Simulation summary

| formula | symmetry | case | functional | remark | volume [Å³ per atom] | expt. |
|---|---|---|---|---|---|---|
| magnetite (Fe3O4) | Fd-3m | +1.5% uniaxial strain along [001] | SevenNet-0 (machine-learned potential) | - | 11.3 | unstrained Fe3O4 (Fd-3m): volume 10.58 Å³/atom (diffraction) |
| monoclinic K2Ce3S6 | C2/m, no. 12 | - | r2SCAN+rVV10 | - | 29.8 | - |
| tetragonal Zr5CrSb2 | I4/mcm, no. 140 | - | DFT-r2SCAN | - | 21.6 | - |
| tetragonal MoPt2 | I4/mmm, no. 139 | - | DFT-HSE06 | - | 15.0 | MoPt2 (Immm): volume 15.06 Å³/atom (diffraction) |
| monoclinic Pd8Sn3 | C2/m, no. 12 | +1.5% axial strain in the [100] direction | DFT-r2SCAN | - | 16.3 | - |
| monoclinic Pb2In(PO4)(P2O7) | P2_1/c, no. 14 | - | DFT-r2SCAN | - | 13.6 | - |
| hexagonal Y3Mg3PdZn2 | P-62m, no. 189 | - | DFT-r2SCAN | - | 22.4 | - |
| Ag2RuCO2F6 | P-1 | - | HSEsol | - | 17.1 | - |
| monoclinic Ca3LaGaSb4 | P2_1/c, no. 14 | - | r2SCAN+rVV10 | - | 30.9 | - |
| tetragonal K2NiO2 | I4/mmm, no. 139 | - | DFT-r2SCAN | - | 19.6 | volume 20.06 Å³/atom (diffraction) |
| NbNi2Pt2 | C2/c | - | DFT-r2SCAN | - | 13.8 | - |
| LuMn2Sn2 | I4/mmm | - | DFT-HSE06 | not the ground state | 23.0 | - |
| hexagonal Ag5Mg3F12 | P-62m, no. 189 | - | DFT-r2SCAN | - | 12.8 | - |
| cubic Ta3Se | Pm-3n, no. 223 | - | DFT-HSE06 | - | 17.1 | - |
| zinc-blende CdSe | F-43m | - | DFT-HSE06 | - | 29.0 | CdSe (P63mc): volume 28.05 Å³/atom (diffraction) |
| CuTi4N3 | P63/mmc | - | DFT-r2SCAN | - | 10.9 | - |